Computed values

With PBEsol, we obtain for In2Ga2AlAs5 (space group #119) a computed direct band gap of 0.242 eV.
With PBEsol, we obtain for GaAlSb2 (space group #160) (at 2 gigapascals) a computed direct band gap of 0.446 eV.
Calculations on indium gallium zinc oxide (InGaZnO4) (space group #160) (+3% shear, axes [11-20] and [1-100]) with HSE06 yield a computed direct band gap of 2.964 eV, a ΔE vs. the undeformed cell of 2.101 meV per atom and a shear component of the stress tensor of 1.899 GPa. In experiments on unstrained InGaZnO4 (R-3m), the band gap is 3.5 eV (single crystal).
With HSE06, we obtain for the (001) surface of weissbergite (thallium antimony disulfide) (space group #2) (t_film = 11.2 Å) a computed direct band gap of 2.310 eV. In the lab, bulk TlSbS2 (P-1) shows a smallest direct gap of 1.69 eV (300 K, reflectivity).
With B3LYP, we obtain for Pb3ZnSe2Te2 (space group #160) a computed direct band gap of 1.373 eV.
With TASK, we obtain for MgCd5O6 (space group #157) a computed direct band gap of 1.475 eV.
With TASK, we obtain for K2BaSrI6 (space group R3) (-0.5% biaxial strain in the (0001) plane) a computed direct band gap of 6.539 eV.
Calculations on Al4SiGe3P4 (space group #8) ((001) in-plane biaxial strain of -2%) with DD-r2SCANH yield a computed direct band gap of 1.619 eV.
With LDA, we obtain for C8H10S4 (space group #4) a computed direct band gap of 1.943 eV.
Calculations on LaAlSe2 (space group #8) (at 1.5 gigapascals) with r²SCAN (remark: doubtful) yield a computed direct band gap of 0.790 eV.
With HSE06+D3(BJ), we obtain for silicon monophosphide (SiP) (space group #166) ((0001) in-plane biaxial strain of +2%) a computed direct band gap of 2.237 eV. Experiment gives unstrained SiP (Cmc21) a band gap of 1.71 eV.
With MN15-L, we obtain for Ti4IrRh3As4 (space group P-43m) (on the lattice of Hf4IrRh3As4) a computed direct band gap of 1.058 eV.
Calculations on InAlPSb (space group #17) (using the InAlAsSb cell parameters) with HSEsol yield a computed direct band gap of 0.823 eV.
Calculations on NaCuSe (space group P63/mmc) with HSE06 yield a computed direct band gap of 1.138 eV.
With HSE06+D3, we obtain for yttrium oxide iodide (YOI) (space group #166) a computed direct band gap of 3.345 eV.
Calculations on lithium hexafluorostannate (Li2SnF6) (space group #150) with HSE06 yield a computed direct band gap of 7.968 eV.